Computed values

Calculations on Fe3NaO5 (space group Pnnm) with r²SCAN+U yield a shortest Fe–O distance of 1.84 Å and a shortest Na–O distance of 2.41 Å. Calculations on Ba3LaInP4 (space group P-43n) (temperature: 300) with DFT-r2SCAN yield a κL along c at room temperature (r2SCAN-BTE) of 0.59 W/mK. With BEEF-vdW against the same mixture relaxed again, we obtain for BaLi4Te3 (space group R-3m) (compare: mixture) a formation energy from competing phases (BEEF-vdW) of 15 meV per atom. With DFT (LDA), we obtain for a two-dimensional crystal of MoSnSe4 (space group Cm) (4-layer slab) a work function Φ of 5.6 eV. Calculations on Tl2PdHgCl6 (space group C2/m) (+3% shear strain between [001] and [010]) with DFT-r2SCAN yield a frequency of the lowest Γ-point optical mode (negative values denote imaginary frequencies) of 27.14 1/cm, a mean clamped-ion dielectric constant of 4.030 and a zero-frequency electronic refractive index (directional average) of 2.007. Calculations on rhombohedral BaTiO3 (space group R3m) (+1.6% biaxial strain in the (11-20) plane) with DFT-PBEsol yield a strain-induced change in total energy of 5.178 meV per atom and an average in-plane stress (tensile positive) of 3.903 GPa. Calculations on AuCuTl2Se4 (space group I-4) with r²SCAN+rVV10 yield a solar energy absorption of an opaque layer of 63 %, a visible light transmittance of a 10 nm film of 52 %, a width of the hyperbolic region of 0.00 eV and an average interband ε₂ between 800 and 2500 nm of 15. With DFT-PBEsol, we obtain for hexagonal LiO (space group P63/mmc) (remark: without LO-TO splitting) a highest Γ-point phonon frequency of 829 1/cm. When it is measured, the highest zone-centre phonon is 790 cm⁻¹ (powder, Raman). Calculations on ordered Mg0.5Cd0.5Te (102) (space group I-42d) (MgCdTe2-terminated, with MgCdTe2 beneath, from the bulk band edges) with DFT-HSE06 yield an E_vac − E_VBM of 6.1 eV. Calculations on CaTlRbI4 (space group I4mm) with r²SCAN+rVV10 yield a mean net atomic charge of Rb from Bader analysis of 0.86 e, a mean net atomic charge of Tl from Bader analysis of 0.70 e, a mean net atomic charge of Ca from Bader analysis of 1.49 e and a mean net atomic charge of I from Bader analysis of -0.76 e. Calculations on Sn4In2Sr3 (space group C2/m) with DFT-r2SCAN yield an E_form of -0.6 eV atom⁻¹. Calculations on Ag3CeTe3 (space group R-3) with r²SCAN+rVV10 yield a net spin moment of 0.1 μB/atom. Calculations on FeTi5N6 (space group C2/m) with DFT-PBEsol (remark: not the ground state) yield an E_form of -1.6 eV atom⁻¹. With DFT-r2SCAN, we obtain for Pd2La2O5 (121) (space group P42/m) a surface formation energy of 1.2 J/m^2. Calculations on MnCo2Ga4 (space group P4/mmm) with DFT-r2SCAN yield a shortest Co–Ga distance of 2.43 Å and a shortest Mn–Ga distance of 2.57 Å. With DFT-r2SCAN, we obtain for Ni2Mn3Th (space group P6/mmm) a maximum local magnetic moment of 3.60 μ_B, a saturation magnetization of 0.00 T, a magnitude of the spin polarisation of the Fermi-level density of states of 0.00 % and a ferromagnetic stabilization energy relative to the lowest competing magnetic order of -86 meV per magnetic atom.